Simulation summary

r2SCAN+rVV10 run on kagome potassium vanadium antimonide finished: states at the Fermi level per eV per atom of its element (V 3d) = 0.57, states at the Fermi level per eV per atom of its element (Sb 5s) = 0.015, states at the Fermi level per eV per atom of its element (Sb 5p) = 0.20
r2SCAN+rVV10 run on kesterite-type Cu2ZnSnS4 (100) grown on hexagonal ZnO (11-20) finished: work of separation = 0.702 J/m², shortest distance across = 1.74 Å, interface dipole = 0.363 eV
r²SCAN run on Ca3Pd3Ag (Cmcm) finished: unscreened plasma energy of free electrons = 3.72 eV, least unscreened plasma energy over polarisations = 3.57 eV, lowest plasmon = 8.95 eV, plasmonic quality −ε1/ε2 at 633 nm = 0.37, sunlight absorbed by an opaque piece = 42 %, daylight through a 10 nm film = 40 %
r2SCAN+rVV10 with HSE06 band edges run on Sr2ZnBiP (P21/m), C on P's site, in the growth that favours it most finished: formation energy with Fermi level in mid gap = 2.55 eV
HSE06 run on CsNiI3 (P63/mmc), (11-20) surface, ending in half a plane of CsNiI over I, from the bulk band edges finished: surface ionization energy = 5.6 eV
r²SCAN run on Hg2VO3(PO4) (Cm) finished: formation energy = -1.7 eV/atom
r2SCAN+D3(BJ) run on AuAsS2 (Pm), on the lattice of AuPS2 (remark: without LO-TO splitting) finished: highest zone-center phonon = 444 cm-1
r²SCAN run on Ag2ZrAl (Fm-3m) finished: permittivity at 633 nm (ε1) = 0.42, permittivity at 633 nm (ε2) = 14
HSE06 run on BaYAgTe3 (Cmcm), lanthanum substitutional on barium finished: transition level above valence band (+1/0) = 1.33 eV, transition level below conduction band (+1/0) = 0.03 eV
LDA run on hcp Dy (P63/mmc) finished: bulk modulus = 47 GPa [experiment: bulk modulus = 40.5 GPa (α, hexagonal)]
r2SCAN+rVV10 run on BaYCuTe3 (Cmcm), at 300 K finished: lattice thermal conductivity within one 100 nm grain (a) = 2.0 W/(m K), lattice thermal conductivity within one 100 nm grain (b) = 0.67 W/(m K), lattice thermal conductivity within one 100 nm grain (c) = 1.1 W/(m K)
HSE06 run on KAgNi2F6 (P4/mmm) finished: calculated least direct gap = 4.78 eV
HSE06 run on PbSi3Te4 (Pm-3m) finished: calculated band gap = 0.0 eV
HSE06 run on GdYH2I4 (P-6m2) finished: calculated band gap = 3.7 eV
HSE06+BSE run on Sr2CaBr6 (C2/m) finished: binding energy of the lowest direct exciton = 0.688 eV, refractive index at 589 nm with excitons = 1.924
HSE06 run on TaIrSi (F-43m), -1.5% uniaxial strain along [111] finished: volume = 17 Å³/atom [experiment: unstrained TaIrSi (Pnma): volume = 14.64 Å³/atom (diffraction)]
r²SCAN run on Sc12Fe6Al (Im-3) finished: field gradient Vzz (Sc) = -2.75 ×10²¹ V/m², field gradient's asymmetry (Sc) = 0.17, quadrupole coupling size (Sc) = 14.6 MHz, highest NQR line (Sc) = 3.13 MHz, field gradient Vzz (Fe) = -5.24 ×10²¹ V/m², field gradient's asymmetry (Fe) = 0.45
HSE06 run on Zr15RuO32 (P1) finished: calculated band gap = 2.8 eV
HSE06 run on FeCo2Ni9 (P4/mmm), at 4 GPa finished: volume = 11 Å³/atom
r²SCAN run on indium metal (Fddd) finished: mean Bader basin volume (In) = 26.4 Å³
r²SCAN run on tellurium(VI) oxide (P6_322), at 600 K finished: cubic forces at classical thermal displacements percent of harmonic = 18, four phonon percent of heat carrying phonons scattering = 4, tunnelling percent of conductivity = 2
r2SCAN+rVV10 run on Bi3O4I (Pna2_1) finished: formation energy = -1.3 eV/atom
r²SCAN run on Ag2CoV2S6 (C2/m) finished: elastic constant (C44) = 38.8 GPa, elastic constant (C55) = 9.8 GPa, elastic constant (C66) = 6.0 GPa, elastic constant (C15) = 14.8 GPa, elastic constant (C25) = -3.3 GPa, elastic constant (C35) = -17.9 GPa
PET-OMAD-S (machine-learned potential) run on HfScZn2 (Fm-3m), on the lattice of HfTiZn2 finished: lowest optical phonon at the zone centre (negative if imaginary) = 168.8 cm⁻¹